DFT results

At the DFT-HSE06 level, Ba2OsBiO6 in R-3, No. 148 (remark: not the ground state) shows a computed widest gap near the Fermi level of 2.191 eV, a computed gap between filled and empty levels of 2.191 eV and a largest spin moment on one atom of 1.695 μB.
According to r2SCAN+rVV10, C2H5N4O3PZn in C2/c, No. 15 has an electrons per atom (filled shells, O 2p) of 5.1, a band centre from the valence band top (filled shells, O 2p) of -2.98 eV, an electrons per atom (filled shells, N 2p) of 4.0, a band centre from the valence band top (filled shells, N 2p) of -4.53 eV, an electrons per atom (filled shells, H 1s) of 0.6 and a band centre from the valence band top (filled shells, H 1s) of -6.62 eV.
At the DD-r2SCANH with spin-orbit coupling level, Rb2TlP7 in P1, No. 1 shows a computed band gap of 2.8 eV.
According to r2SCAN+U, Y3WO7 in C2221 (remark: without LO-TO splitting) has a highest zone-center phonon frequency of 836 cm-1.
According to DFT-r2SCAN, BaAl2O4 in Pmmn, No. 59 has a volume of 12 Å³/atom. Experimentally, BaAl2O4 (P6322) has a volume of 14.88 Å³/atom (diffraction).
According to r2SCAN + SOC, hexagonal Ge2Sb2Te5 in P-3m1, No. 164 (remark: The undoped crystal's own electrons and holes change the coefficient by 10 μV/K or more up to 10¹⁹ per cm³ at 300 K, up to 10²⁰ at 600 K and up to 10²⁰ at 900 K, and the second set's often at heavier doping and lower temperature too. Those values, of which some even have their sign reversed, hang on the gap, and on giving electrons and holes the same relaxation time. r2SCAN usually makes a gap too narrow. HSE06 gives these bands a gap of 0.09 eV) has a undoped Seebeck coefficient with scattering by density of states (300 K) of 116 μV/K, a undoped Seebeck coefficient with scattering by density of states (600 K) of 67 μV/K and a undoped Seebeck coefficient with scattering by density of states (900 K) of 54 μV/K.
At the DFT-HSE06 level, a tantalum–lanthanum defect pair (Ta_{Hf}–La_{Zr}) in HfZrO4 in Pc, No. 7 (ordered mixed crystal) (remark: some electrons of La_Zr–Ta_Hf(-4) may be the host's own; some electrons of Ta_Hf(-3) may be the host's own) shows a binding energy (positive if they attract) (La_Zr(-1) + Ta_Hf(-3) → La_Zr–Ta_Hf(-4)) of 0.11 eV.
At the DFT-r2SCAN level, CaGd3Y4N8 in I4/mmm, No. 139 shows a shear modulus of 103 GPa and a Young's modulus of 254 GPa.
At the r2SCAN+rVV10 level, C12H13FO4 in P21, No. 4 shows a computed least direct gap of 3.51 eV.
At the DFT-r2SCAN level, ScAsO3 in Pnma shows a shear modulus of 72 GPa and a Young's modulus of 183 GPa.
According to DFT-r2SCAN, Ga5P3Se3 in Pmm2, No. 25 (at 600 kelvin) has a median speed (heat carriers along the best direction) of 1.8 km/s and a median lifetime (heat carriers along the best direction) of 15 ps.
At the r2SCAN+rVV10 level, K6FeS4 in P63mc, No. 186 shows a nearest neighbours (Fe–S) of 2.40 Å and a nearest neighbours (K–S) of 3.10 Å.
According to r2SCAN+rVV10, SnIrSe4 in C2/m, No. 12 has an interband ε2 (0.5 eV) of 26, an interband ε2 (0.75 eV) of 14, an interband ε2 (1 eV) of 9.2, an interband ε2 (1.25 eV) of 4.0, an interband ε2 (1.5 eV) of 2.7 and an interband ε2 (2 eV) of 3.5.
According to r2SCAN with HSE06 band edges, Y on Ca's site in CaY2ZrO6 in R3 has a transition level above valence band (+1/0) of 5.34 eV and a transition level below conduction band (+1/0) of 0.89 eV.
At the DFT-r2SCAN level, La3CoSn7 in Amm2, No. 38 shows a colour CIELAB (L*) of 80, a colour CIELAB (a*) of 2, a colour CIELAB (b*) of 2 and a colour CIELAB (C*) of 2.
According to DFT-PBEsol, Bi2WO6 in Aea2, No. 41 (remark: doubtful) has a mean electron effective mass of 1.64 m_e.